| Crystal | Space group | Method | Volume [Å³/atom] | expt. |
|---|---|---|---|---|
| Pb3Al3SbSi2O14 | P321 | r2SCAN+rVV10 | 12.9 | - |
| galena (PbS) | - | GGA-PBE | 27.6 | volume = 25.98 Å³/atom (200 K, diffraction) |